Calculated properties

- Ca2MgIn6 [P6/mmm]: r²SCAN E above hull 93 meV per atom, cohesive energy (E_coh) 2.59 eV atom⁻¹, N(EF) 0.40 per eV per atom, band value of the electronic specific heat coefficient 8.46 mJ/(mol K²), mass density 5.65 g/cm³
- AgAl2 [P3m1]: r²SCAN E above hull 35 meV per atom, cohesive energy (E_coh) 3.34 eV atom⁻¹, N(EF) 0.29 per eV per atom, band value of the electronic specific heat coefficient 2.07 mJ/(mol K²), mass density 5.47 g/cm³
- LaFe2Ga3 [Cmcm]: r²SCAN E above hull 114 meV per atom, cohesive energy (E_coh) 4.00 eV atom⁻¹, N(EF) 0.48 per eV per atom, band value of the electronic specific heat coefficient 6.84 mJ/(mol K²), mass density 7.17 g/cm³
- CaRuO3 [R-3c]: r²SCAN E above hull 30 meV per atom, cohesive energy (E_coh) 5.43 eV atom⁻¹, N(EF) 0.33 per eV per atom, band value of the electronic specific heat coefficient 3.90 mJ/(mol K²), mass density 5.50 g/cm³ [lab value: CaRuO3 (Pnma): Sommerfeld coefficient 73 mJ/(mol K²) (from the specific heat)]
- CoAlGe(100) surface [P4/nmm], 11.7 Å thick: PBEsol+DMFT linear specific heat coefficient γ 6.216 mJ/(mol K²)
- YPtNi [Imma]: PBEsol+DMFT linear specific heat coefficient γ 4.440 mJ/(mol K²)
- glassy SiTe (atomic ratio Si:Te = 16:84): r2SCAN+rVV10 (remark: a learned potential made the glass) vibrational entropy (300 K) 5.66 k_B per atom, zero-point energy (ZPE) 23.0 meV per atom
- La3MgC4 [C2/m]: r²SCAN E above hull 116 meV per atom, cohesive energy (E_coh) 5.67 eV atom⁻¹, N(EF) 0.50 per eV per atom, band value of the electronic specific heat coefficient 9.36 mJ/(mol K²), mass density 5.68 g/cm³
- CaMg7 [P-6m2]: GGA-PBEsol average linear thermal expansion coefficient at 300 K 24.03 10⁻⁶/K, Gruneisen gamma at 300 K 1.479, Cp(300 K) 198.40 J/(mol K), S(298.15 K) 272.16 J/(mol K)
- HfZnP [P3m1]: PET-MAD, harmonic, at constant volume, on a structure that the potential relaxed and DFT didn't lattice specific heat Cv at 298 K (harmonic phonons, ML potential) 68.4 J/(mol K)
- Mg2S2Cl3 [P-1]: r2SCAN+rVV10, harmonic, at constant volume CV(298 K) from r2SCAN harmonic phonons 157.5 J/(mol K)
- Sc8O2N [P-3m1]: r²SCAN E above hull 109 meV per atom, cohesive energy (E_coh) 5.36 eV atom⁻¹, N(EF) 0.47 per eV per atom, band value of the electronic specific heat coefficient 12.1 mJ/(mol K²), mass density 3.20 g/cm³